GdOs₂Al₂B (space group P4/mmm) | DFT-r2SCAN | average net Bader charge per Gd atom 1.61 e | average net Bader charge per Os atom -1.81 e | average net Bader charge per Al atom 1.20 e | average net Bader charge per B atom -0.39 e
(0001) TiCrP surface (space group P6̄2m), Cr₃P₂-terminated, with Ti₃P beneath and, on the other side, Ti₃P-terminated, with Cr₃P₂ beneath | DFT-r2SCAN | average surface energy 2.14 J/m^2 | isotropic part of the mean tensile surface stress 2.0 N/m
orthorhombic germanium monosulfide (space group Pnma), Geᵢ defect, at the defect's most favorable μ limit | r2SCAN+rVV10 with HSE06 band edges (remark: further charges may be stable) | defect formation energy of the +4 charge state for EF at the valence band edge 1.21 eV | defect formation energy of the +3 charge state for EF at the valence band edge 1.53 eV | defect formation energy of the +2 charge state for EF at the valence band edge 1.20 eV | defect formation energy of the +1 charge state for EF at the valence band edge 1.94 eV | defect formation energy of the 0 charge state for EF at the valence band edge 2.57 eV
Mg₂MnTe₃ (space group Cc) | r2SCAN+rVV10 | modulus of rigidity (G) 12.6 GPa | Young's modulus 34.3 GPa | Poisson's ratio 0.36 | crystallographic density Dx 4.13 g/cm³ | B 40.0 GPa | elastic anisotropy (universal index) 0.92
CaIrSi₂ (space group Cmcm) | DFT-r2SCAN | ΔEf -0.80 eV per atom
C₁₂H₁₆Br₂CuN₄O₄ (space group P2₁/c) | r2SCAN+rVV10 | convex hull distance ΔE_hull 173 meV/atom | cohesion energy 4.66 eV per atom | crystallographic density Dx 2.05 g/cm³
Sr₃GeN (space group Pm3̄m) | r2SCAN+rVV10 | number of 4s electrons per germanium atom in filled states 1.8 | germanium 4s band centre (filled states only, Fermi level at zero) -6.98 eV | number of 4p electrons per germanium atom in filled states 3.9 | germanium 4p band centre (filled states only, Fermi level at zero) -0.58 eV | number of 2p electrons per nitrogen atom in filled states 4.8 | nitrogen 2p band centre (filled states only, Fermi level at zero) -0.96 eV
Y₃Zn₂Si (space group P4/mmm) | rev-vdW-DF2 | calculated band gap Eg 0.00 eV
Zr₃Ga₅ (space group Cmcm), Hg_Ga defect (site 1 of 3), site fraction 1/20 | DFT-PBEsol | substitutional energy 0.89 eV
ZrTa₁₁Ge₂₄ (space group C222) | DFT-r2SCAN | crystallographic density Dx 10.91 g/cm³ | energy relative to competing phases 37 meV/atom | cohesion energy 5.40 eV per atom | DOS at EF 0.40 per eV per atom
YNi₂Sb (space group P6₃/mmc) | DFT-r2SCAN | interband part of Im ε(ω) at a photon energy of 0.5 eV 43 | interband part of Im ε(ω) at a photon energy of 0.75 eV 32 | interband part of Im ε(ω) at a photon energy of 1 eV 30 | interband part of Im ε(ω) at a photon energy of 1.25 eV 19 | interband part of Im ε(ω) at a photon energy of 1.5 eV 12 | interband part of Im ε(ω) at a photon energy of 2 eV 10
Au₂GaBi₂ (space group C2/m) | DFT-r2SCAN | product of resistivity and electron mean free path along the least favourable axis 20.4 ×10⁻¹⁶ Ω m²
CaP₂O₆ (calcium metaphosphate) (space group Cc), N_O defect, 4a (0.11, 0.1, 0.54) | DFT-HSE06 | (0/−) CTL above the VBM 2.52 eV | (0/−) CTL below the CBM 5.17 eV
X2-YSO | DFT-r2SCAN | conduction-band density-of-states effective mass 0.62 m_e | Nc at room temperature 1.2e+19 per cm³ | CB1–CB2 separation 0.33 eV | mh* 4.0 m_e | hole DOS effective mass 7.3 m_e | NV (300 K) 4.9e+20 per cm³
Ca2Sn3O8 (space group C2/m) | r2SCAN+D3(BJ)-ATM | average volume per atom 13.7 Å^3/atom
CaAg₂(O₂)Br₂ (space group C2/m) | r2SCAN+rVV10 | net magnetization 0.00 μB/atom
Al4BAs4Sb (space group R3m) | DFT-r2SCAN | ΔEf -0.26 eV per atom
demicheleite-(Cl) (bismuth sulfochloride) | r2SCAN+rVV10 | convex hull distance ΔE_hull 0.0 meV/atom | cohesion energy 3.14 eV per atom | crystallographic density Dx 5.95 g/cm³ | SOC-corrected formation energy -0.724 eV per atom [lab value: density = 6.04 g/cm³ (298 K, X-ray), formation enthalpy = -207.5 kJ/mol (powder, 298 K, decomposition pressure measurements)]
Pd2SeS (space group P-4m2) | DFT-r2SCAN | ΔEf -0.40 eV per atom
Ca₂CoZnO₆ (space group C2/m) | DFT (LDA) | mean density of states in a window of roughly ±0.2 eV centred on EF 0.583 states/eV per atom | electron spin polarization in an energy window around EF -91.20 % | largest atomic spin magnetic moment 1.410 Bohr magnetons
Sr2Ag4SbAs3 (space group P-4m2) | DFT-r2SCAN | closest Ag–As contact distance 2.54 Å | closest Ag–Sb contact distance 2.80 Å | closest Sr–As contact distance 3.35 Å
GeS₂ (germanium disulfide) (space group I4̄2d), p-type carriers | r2SCAN + spin-orbit coupling | maximum power factor divided by relaxation time at room temperature 30 ×10¹⁰ W/(m K² s) | maximum power factor divided by relaxation time at 600 K 44 ×10¹⁰ W/(m K² s) | maximum power factor divided by relaxation time at 900 K 45 ×10¹⁰ W/(m K² s)
NiSnBi (space group R-3m) | r2SCAN+rVV10 | PDOS(EF) of nickel 3d orbitals per eV per atom of Ni 0.26 | PDOS(EF) of tin 5s orbitals per eV per atom of Sn 0.038 | PDOS(EF) of tin 5p orbitals per eV per atom of Sn 0.20 | PDOS(EF) of bismuth 6s orbitals per eV per atom of Bi 0.019 | PDOS(EF) of bismuth 6p orbitals per eV per atom of Bi 0.39
fluorite calcium fluoride, vanadium on the calcium site | DD-RSH-CAM | (0/−) CTL above the VBM 12.24 eV | (0/−) CTL below the CBM 1.10 eV